Simulation summary

Crystal; Space group; System; Theory; Result; experimental value
Sc₂BiAs; R3̄m; -; DFT (PBEsol); "wavenumber of the lowest-lying optical phonon at the Brillouin zone centre (negative if imaginary) 115.8 cm-1; isotropically averaged linear thermal expansion coefficient (TEC) at room temperature 11.17 10⁻⁶/K; Gruneisen gamma at room temperature 1.502; Cp(300 K) 96.84 J/(mol K); S_298.15 141.92 J/(mol K)"; -
NiGaSn; F-43m; -; PET-OMAD-S (machine-learned potential); "wavenumber of the lowest-lying optical phonon at the Brillouin zone centre (negative if imaginary) 154.2 cm-1; isotropically averaged linear thermal expansion coefficient (TEC) at room temperature 15.27 10⁻⁶/K; Gruneisen gamma at room temperature 2.000; Cp(300 K) 73.32 J/(mol K); S_298.15 106.59 J/(mol K)"; -
laurite (RuS₂); -; at 6 gigapascals; PET-OMAD-S (machine-learned potential); "wavenumber of the lowest-lying optical phonon at the Brillouin zone centre (negative if imaginary) 177.8 cm-1; isotropically averaged linear thermal expansion coefficient (TEC) at room temperature 6.081 10⁻⁶/K; Gruneisen gamma at room temperature 1.566; Cp(300 K) 62.01 J/(mol K); S_298.15 55.11 J/(mol K)"; RuS2 (Pa-3) at ambient pressure: heat capacity 14.861 cal/(mol K) (298 K), standard entropy 56.04 J/(mol K) (powder, 298.15 K, adiabatic calorimetry)
Sr₃InO; Pm3̄m; -; PET-OMAD-S (machine-learned potential); "wavenumber of the lowest-lying optical phonon at the Brillouin zone centre (negative if imaginary) 84.68 cm-1; isotropically averaged linear thermal expansion coefficient (TEC) at room temperature 16.09 10⁻⁶/K; Gruneisen gamma at room temperature 1.415; Cp(300 K) 122.05 J/(mol K); S_298.15 203.80 J/(mol K)"; -
HfRhBi; F4̄3m; -; DFT (PBEsol); "wavenumber of the lowest-lying optical phonon at the Brillouin zone centre (negative if imaginary) 137.6 cm-1; isotropically averaged linear thermal expansion coefficient (TEC) at room temperature 7.677 10⁻⁶/K; Gruneisen gamma at room temperature 1.727; Cp(300 K) 72.87 J/(mol K); S_298.15 114.09 J/(mol K)"; -
monoclinic Ag₂CO₃; -; at 8 gigapascals; DFT (r2SCAN); "wavenumber of the lowest-lying optical phonon at the Brillouin zone centre (negative if imaginary) 25.69 cm-1; isotropically averaged linear thermal expansion coefficient (TEC) at room temperature 11.89 10⁻⁶/K; Gruneisen gamma at room temperature 1.446; Cp(300 K) 106.62 J/(mol K); S_298.15 147.24 J/(mol K)"; Ag2CO3 (P21/m) at ambient pressure: heat capacity 112.26 J/(mol K) (298 K), standard entropy 167.4 J/(mol K) (298 K)
TiRuIrIn; F4̄3m; -; PET-OMAD-S (machine-learned potential); "wavenumber of the lowest-lying optical phonon at the Brillouin zone centre (negative if imaginary) 179.6 cm-1; isotropically averaged linear thermal expansion coefficient (TEC) at room temperature 7.734 10⁻⁶/K; Gruneisen gamma at room temperature 1.949; Cp(300 K) 94.76 J/(mol K); S_298.15 124.88 J/(mol K)"; -
Y₂PtCu; Fm3̄m; -; DFT (r2SCAN); "wavenumber of the lowest-lying optical phonon at the Brillouin zone centre (negative if imaginary) 64.25 cm-1; isotropically averaged linear thermal expansion coefficient (TEC) at room temperature 12.32 10⁻⁶/K; Gruneisen gamma at room temperature 1.854; Cp(300 K) 101.00 J/(mol K); S_298.15 180.80 J/(mol K)"; -
K₃As; P6₃/mmc; -; PET-OMAD-S (machine-learned potential); "wavenumber of the lowest-lying optical phonon at the Brillouin zone centre (negative if imaginary) 45.22 cm-1; isotropically averaged linear thermal expansion coefficient (TEC) at room temperature 40.06 10⁻⁶/K; α⊥c(300 K) 45.63 10⁻⁶/K; linear expansion coefficient α∥c at room temperature 28.92 10⁻⁶/K; Gruneisen gamma at room temperature 1.443; Cp(300 K) 103.16 J/(mol K)"; -
KMgSb; P4/nmm; -; DFT (PBEsol); "wavenumber of the lowest-lying optical phonon at the Brillouin zone centre (negative if imaginary) 75.61 cm-1; isotropically averaged linear thermal expansion coefficient (TEC) at room temperature 21.97 10⁻⁶/K; α⊥c(300 K) 21.40 10⁻⁶/K; linear expansion coefficient α∥c at room temperature 23.12 10⁻⁶/K; Gruneisen gamma at room temperature 1.255; Cp(300 K) 73.59 J/(mol K)"; -
Zr₃TaN; Pm3̄m; -; DFT (PBEsol); "wavenumber of the lowest-lying optical phonon at the Brillouin zone centre (negative if imaginary) 131.0 cm-1; isotropically averaged linear thermal expansion coefficient (TEC) at room temperature 5.394 10⁻⁶/K; Gruneisen gamma at room temperature 1.282; Cp(300 K) 112.35 J/(mol K); S_298.15 153.15 J/(mol K)"; -
Ti₂MoAl; P4/mmm; -; PET-OMAD-S (machine-learned potential); "wavenumber of the lowest-lying optical phonon at the Brillouin zone centre (negative if imaginary) 169.2 cm-1; isotropically averaged linear thermal expansion coefficient (TEC) at room temperature 8.424 10⁻⁶/K; Gruneisen gamma at room temperature 1.395; Cp(300 K) 91.36 J/(mol K); S_298.15 104.52 J/(mol K)"; -